Computed values

compound & space group & system & theory & energy of Mn²⁺'s emission [eV] \\
\hline
Rb$_2$MgB$_2$O$_5$ & C2 & - & a hybrid's calculation of manganese's light (HSE06 ΔSCF on r²SCAN+U's structure, scaled to measurement) & 2.07 \\
NaMgSbO$_4$ & I$\bar{4}$2d & ion: Mn2+ & a hybrid's calculation of manganese's light (HSE06 ΔSCF on r²SCAN+U's structure, scaled to measurement) & 2.47 \\